DFT results

compound  space group  system  theory  result  experiment
CaFeO3  Pnma  j: 1.0, double counting: following, bands: r2scan, kelvin: 600  r2SCAN+DMFT at 600 K with J = 1 eV, paramagnetic  paramagnet's gap by DMFT 0.0 eV; paramagnet's largest lasting local moment along one axis by DMFT 3.78 μB; largest instantaneous local moment along one axis by DMFT 3.944 μB  -
intermetallic FeRhAl₂  P4/mmm, #123  -  r2SCAN+DMFT at 600 K with a fixed double counting, paramagnetic  paramagnet's gap by DMFT 0.0 eV; largest instantaneous local moment along one axis by DMFT 1.68 μB; paramagnet's largest lasting local moment along one axis by DMFT 0.50 μB  -
Ti4Ni4Ge7  I4/mmm  -  PBEsol+DMFT at 600 K with a fixed double counting, paramagnetic  paramagnet's gap by DMFT 0.0 eV; mass enhancement by DMFT 1.20; electronic heat capacity coefficient γ by DMFT, per formula unit 26.7 mJ/(mol K²); largest instantaneous local moment along one axis by DMFT 1.65 μB; paramagnet's largest lasting local moment along one axis by DMFT 0.17 μB  -
intermetallic TiV₂Co₉  P3̄m1, #164  double counting: fixed, bands: r2scan, kelvin: 600  r2SCAN+DMFT at 600 K with a fixed double counting, paramagnetic  paramagnet's gap by DMFT 0.0 eV; mass enhancement by DMFT 1.42; paramagnet's largest lasting local moment along one axis by DMFT 0.17 μB; largest instantaneous local moment along one axis by DMFT 1.82 μB  -
1T-TiTe₂  -  -  r2SCAN+DMFT at 600 K with a fixed double counting, paramagnetic  paramagnet's gap by DMFT 0.0 eV; mass enhancement by DMFT 1.15; largest instantaneous local moment along one axis by DMFT 1.48 μB; paramagnet's largest lasting local moment along one axis by DMFT 0.08 μB  band gap = 0 eV (metallic, no gap)
scandium iron silicide (ScFeSi)  P6̄2m, #189  double counting: fixed, bands: r2scan, kelvin: 600  r2SCAN+DMFT at 600 K with a fixed double counting, paramagnetic  paramagnet's gap by DMFT 0.0 eV; paramagnet's largest lasting local moment along one axis by DMFT 1.00 μB; largest instantaneous local moment along one axis by DMFT 1.98 μB  -
TiTaMn2  Fm-3m  double counting: fixed, bands: r2scan, kelvin: 600  r2SCAN+DMFT at 600 K with a fixed double counting, paramagnetic  paramagnet's gap by DMFT 0.0 eV; mass enhancement by DMFT 1.25; electronic heat capacity coefficient γ by DMFT, per formula unit 11.3 mJ/(mol K²); lasting local moment by DMFT 0.18 μB; instantaneous local moment by DMFT 1.74 μB  -
CoPd₅Ge₂Si  Amm2, #38  double counting: fixed, bands: r2scan, kelvin: 600  r2SCAN+DMFT at 600 K with a fixed double counting, paramagnetic  paramagnet's gap by DMFT 0.0 eV; paramagnet's largest lasting local moment along one axis by DMFT 0.80 μB; largest instantaneous local moment along one axis by DMFT 1.56 μB  -
CoInGe  Pnma  -  PBEsol+DMFT at 600 K with a fixed double counting, paramagnetic  paramagnet's gap by DMFT 0.0 eV; mass enhancement by DMFT 1.33; electronic heat capacity coefficient γ by DMFT, per formula unit 7.1 mJ/(mol K²); largest instantaneous local moment along one axis by DMFT 1.37 μB; paramagnet's largest lasting local moment along one axis by DMFT 0.16 μB  -
iron tin antimonide (Fe₃Sn₆Sb)  C2/m, #12  double counting: fixed, bands: r2scan, kelvin: 600  r2SCAN+DMFT at 600 K with a fixed double counting, paramagnetic  paramagnet's gap by DMFT 0.0 eV; paramagnet's largest lasting local moment along one axis by DMFT 0.92 μB; largest instantaneous local moment along one axis by DMFT 1.98 μB  -
intermetallic HfTa₂Co₉  P3̄m1, #164  double counting: fixed, bands: r2scan, kelvin: 600  r2SCAN+DMFT at 600 K with a fixed double counting, paramagnetic  paramagnet's gap by DMFT 0.0 eV; mass enhancement by DMFT 1.41; paramagnet's largest lasting local moment along one axis by DMFT 0.17 μB; largest instantaneous local moment along one axis by DMFT 1.41 μB  -
copper tantalum nickel sulfide (Cu₂TaNiS₄)  P4̄2m, #111  double counting: fixed, bands: pbesol, kelvin: 600  PBEsol+DMFT at 600 K with no U on the anions and a fixed double counting, paramagnetic  paramagnet's gap by DMFT 0.4 eV; paramagnet's largest lasting local moment along one axis by DMFT 0.80 μB; largest instantaneous local moment along one axis by DMFT 1.06 μB  -